DFT results

gasparite-(La) (lanthanum arsenate); DFT (r2SCAN); formation energy -2.6 eV per atom [experiment: formation enthalpy -1556.9 kJ/mol (298 K)]
Rb₃YBr₆ (R3̄); PET-MAD-S 1.6 (machine-learned potential); formation energy -2.2 eV per atom
ZnBeS₂ (Pmn2₁); DFT (r2SCAN); formation energy -1.1 eV per atom
KAuSeS (Pmc2₁); SevenNet-0 (machine-learned potential); formation energy -0.6 eV per atom
antiperovskite Mn₃HgN (Pm3̄m); DFT-LDA (remark: not the ground state; doubtful); formation energy -0.2 eV per atom
SrFeSbO5 (C2/c); hybrid DFT (HSE06); formation energy -2.0 eV per atom
Cd₄ZnSeTe₄ (I4̄m2); PET-OMAD-S (machine-learned potential); formation energy -0.4 eV per atom
Rb₂Li₂CaZnSe₄ (C222); MACE-MPA-0+D3(BJ) (machine-learned potential); formation energy -1.3 eV per atom
Ca₂Pb₄TeSe₃S₂ (Pmm2); r²SCAN-L (remark: doubtful: it includes the strain energy of another functional's geometry); formation energy -1.1 eV per atom
WIr₂Ga (P4/mmm); DFT (PBEsol); formation energy -0.4 eV per atom
La₂Pd₈Sb (Amm2); DFT (r2SCAN); formation energy -0.7 eV per atom
Zn₅Hg₃Se₄Te₄ (Cm); MS1 (remark: doubtful: it includes the strain energy of another functional's geometry); formation energy -0.4 eV per atom
Ba₃Zn₃Ga (C2/m); DFT (r2SCAN); formation energy -0.3 eV per atom
Ba₂MnZrS₅ (Cmc2₁); r²SCAN+rVV10; formation energy -2.0 eV per atom
Ba₂AlO₃Br (P4/nmm); DFT (r2SCAN); formation energy -2.9 eV per atom
CaAl₂.₅Ga₁.₅O₇ (C2/c), random solid solution; DFT (r2SCAN); formation energy -2.9 eV per atom
TaWRh₆ (P4/mmm); DFT (r2SCAN); formation energy -0.4 eV per atom
orthorhombic heptachromium tricarbide; vdW-DF-cx; formation energy -0.2 eV per atom [experiment: formation enthalpy -149.2 kJ/mol (298 K, adiabatic oxygen combustion calorimetry)]
In2Te (Cmcm); r²SCAN+SOC; formation energy -0.3 eV per atom [experiment: In2Te (orthorhombic, Pnnm): formation enthalpy -79.9 kJ/mol, or -0.276 eV/atom (298 K)]
SrGe₂B₂O₈ (Pnma); DFT (r2SCAN); formation energy -2.4 eV per atom
CuBiO₂ (Pma2); DFT-LDA; formation energy -0.7 eV per atom
Cu₂ZrSe₂S (C2/m); DFT (r2SCAN); formation energy -0.9 eV per atom
NbVC₂ (P4/mmm), 1 + 1 superlattice; DFT (r2SCAN); formation energy -0.6 eV per atom
phosphoric acid (P2₁/c), on the r2SCAN+rVV10 structure; RPA; formation energy -1.6 eV per atom [experiment: formation enthalpy -1284.4 kJ/mol (298 K)]